| compound | space group | case | method | cell volume per atom [A^3/atom] | experimental value |
|---|---|---|---|---|---|
| orthorhombic SrAu2Al5 | Immm | - | r²SCAN | 19.5 | - |
| K2SrTc2O5F2 | I4/mmm | - | r²SCAN | 13.8 | - |
| orthorhombic ScI3 | Cmcm | - | HSE06+D3 | 40.3 | - |
| orthorhombic NiAl3O5 | Pmmm | - | r²SCAN+U | 10.9 | - |
| hexagonal CrH | P63/mmc | - | optB86b-vdW | 6.6 | - |
| quadruple perovskite TmCu3Fe4O12 | Im-3 | - | r²SCAN+U | 9.9 | volume = 9.76 Å³/atom (300 K, diffraction) |
| tetragonal CuSnSb2 | I-42d | - | r²SCAN+rVV10 | 29.1 | - |
| YPtSiGe | C2/m | 2 + 2 superlattice | r²SCAN | 18.8 | - |
| pyrochlore Lu2V2O7 | - | -2.4% uniaxial strain along [110] | r²SCAN+D3(BJ) | 10.8 | - |
| InGaAlVAs4 | Pm | +2.4% uniaxial strain along [100] | r²SCAN+D3(BJ) | 24.3 | - |
| triclinic C10H8Cl2N2OSV | P-1 | - | r²SCAN+rVV10 | 12.1 | - |
| monoclinic Cd3PClI2 | Pm | - | MACE-MPA-0 (machine-learned potential) | 35.3 | - |
| tetragonal NaAgZnSiTe4 | I-4 | - | HISS | 31.3 | - |
| Rh3O4F | Cm | - | r²SCAN | 12.0 | - |
| tetragonal La2MgPt2 | P4/mbm | - | r²SCAN | 24.8 | - |
| Mg2CuGaSe4 | I-42m | +0.8% uniaxial strain along [110] | PET-OMat-S (machine-learned potential) | 24.8 | - |
| triclinic Li2MnCr2Ti2(PO4)6 | P-1 | - | r²SCAN+U | 11.9 | - |
| beta-AgBiSe2 | - | - | GGA-PBEsol | 23.7 | volume = 24.77 Å³/atom (diffraction) |
| trigonal K2AgF3 | P-3m1 | - | HSE | 17.9 | - |
| triclinic C16H12N4O2S | P-1 | - | r²SCAN+rVV10 | 10.0 | - |
| ZnAlPS | Pmm2 | - | r²SCAN+rVV10 | 19.8 | - |
| monoclinic YScAl2N4 | C2/m | - | r²SCAN | 10.7 | - |
| tetragonal MoGa2Si | I-4 | - | r²SCAN | 17.3 | - |
| monoclinic Ba2N2H | C2/c | +1% biaxial strain in the (001) plane | HSE | 21.1 | - |